Calculated properties

Task: estimate the hybrid DFT (HSE06) result for O3Rb2Sn (space group Cmcm).
Answer: calculated smallest direct band-gap energy Eg,dir 4.01 eV and bandgap calculated with spin–orbit coupling (SOC) 4.01 eV

Q: What does hybrid DFT (HSE06) give for C18H16N2O4 (space group P-1)?
A: The calculated smallest direct band-gap energy Eg,dir is 3.52 eV and the bandgap calculated with spin–orbit coupling (SOC) is 3.40 eV.

Task: estimate the hybrid DFT (HSE06) result for Sr3ScAs3 (space group Cmce).
Answer: calculated smallest direct band-gap energy Eg,dir 1.95 eV

Q: What does hybrid DFT (HSE06) give for F2H6MnN2 (space group C2/m)?
A: The calculated smallest direct band-gap energy Eg,dir is 4.89 eV.

Task: estimate the HSE06+D3 result for Cu6Ge2HI7 (space group P3m1).
Answer: calculated smallest direct band-gap energy Eg,dir 0.92 eV, bandgap calculated with spin–orbit coupling (SOC) 0.65 eV, density 5.87 g/cc and energy above the convex hull of competing phases 44 meV/atom

Task: estimate the hybrid DFT (HSE06) result for BrCl2CsSn (space group I4/mcm).
Answer: calculated smallest direct band-gap energy Eg,dir 1.15 eV, bandgap calculated with spin–orbit coupling (SOC) 1.02 eV and calculated smallest same-k valence-to-conduction gap with SOC 1.02 eV
As measured, BrCl2CsSn (alloy, Pm-3m) has a band gap of 2.42 eV (diffuse reflectance).

Task: estimate the r2SCAN+U result for CuLi2NiO4 (space group C2/c).
Answer: calculated smallest direct band-gap energy Eg,dir 0.93 eV

Q: What does DFT (r2SCAN) give for GaN5Si3 (space group Pna21)?
A: The calculated smallest direct band-gap energy Eg,dir is 4.21 eV.

Task: estimate the hybrid DFT (HSE06) result for Ba2N4TiZr (space group P4mm).
Answer: calculated smallest direct band-gap energy Eg,dir 1.92 eV and bandgap calculated with spin–orbit coupling (SOC) 1.87 eV

Q: What does hybrid DFT (HSE06) give for Cu3K3Se8Ta2 (space group C2/c)?
A: The calculated smallest direct band-gap energy Eg,dir is 2.82 eV, the bandgap calculated with spin–orbit coupling (SOC) is 2.67 eV and the calculated smallest same-k valence-to-conduction gap with SOC is 2.78 eV.

Task: estimate the hybrid DFT (HSE06) result for Y8O10(O2)F2 (space group C2/m).
Answer: calculated smallest direct band-gap energy Eg,dir 6.05 eV

Q: What does hybrid DFT (HSE06) give for C16H18Cl2N2O10Pd (space group P-1)?
A: The calculated smallest direct band-gap energy Eg,dir is 3.81 eV and the bandgap calculated with spin–orbit coupling (SOC) is 3.78 eV.

Q: What does hybrid DFT (HSE06) give for CdF8NaZn2 (space group I-4)?
A: The calculated smallest direct band-gap energy Eg,dir is 0.28 eV.

Task: estimate the hybrid DFT (HSE06) result for AcF8HgK2 (space group P-1).
Answer: calculated smallest direct band-gap energy Eg,dir 2.38 eV and bandgap calculated with spin–orbit coupling (SOC) 2.12 eV

Task: estimate the DFT (r2SCAN) result for MnO2Zn (space group I-42d).
Answer: calculated smallest direct band-gap energy Eg,dir 0.76 eV

Q: What does hybrid DFT (HSE06) give for CsF5K2Mg (space group Immm)?
A: The calculated smallest direct band-gap energy Eg,dir is 8.21 eV and the bandgap calculated with spin–orbit coupling (SOC) is 8.20 eV.

Task: estimate the hybrid DFT (HSE06) result for AlCu2InSSe3 (space group P1).
Answer: calculated smallest direct band-gap energy Eg,dir 1.63 eV, bandgap calculated with spin–orbit coupling (SOC) 1.59 eV, density 4.96 g/cc and energy above the convex hull of competing phases 23 meV/atom

Q: What does hybrid DFT (HSE06) give for BrF2HgTl (space group P21/m)?
A: The calculated smallest direct band-gap energy Eg,dir is 2.84 eV, the bandgap calculated with spin–orbit coupling (SOC) is 2.54 eV and the calculated smallest same-k valence-to-conduction gap with SOC is 2.79 eV.

Task: estimate the r2SCAN+U result for MgMn2O4 (space group I41/a).
Answer: calculated smallest direct band-gap energy Eg,dir 1.47 eV

Q: What does hybrid DFT (HSE06) give for C6H12ClNO3 (space group P21)?
A: The calculated smallest direct band-gap energy Eg,dir is 6.28 eV and the bandgap calculated with spin–orbit coupling (SOC) is 6.20 eV.

Q: What does HSEsol give for Al3SSeTe (space group P1)?
A: The calculated smallest direct band-gap energy Eg,dir is 2.15 eV, the bandgap calculated with spin–orbit coupling (SOC) is 2.04 eV, the density is 3.35 g/cc and the energy above the convex hull of competing phases is 30 meV/atom.

Task: estimate the hybrid DFT (HSE06) result for CsPrS2 (space group P63/mmc) (remark: 4f levels left out).
Answer: calculated smallest direct band-gap energy Eg,dir 3.46 eV

Task: estimate the hybrid DFT (HSE06) result for Al4As5In (space group P21).
Answer: calculated smallest direct band-gap energy Eg,dir 2.42 eV

Q: What does hybrid DFT (HSE06) give for C7H6ClN3 (space group P21/c)?
A: The calculated smallest direct band-gap energy Eg,dir is 3.83 eV and the bandgap calculated with spin–orbit coupling (SOC) is 3.83 eV.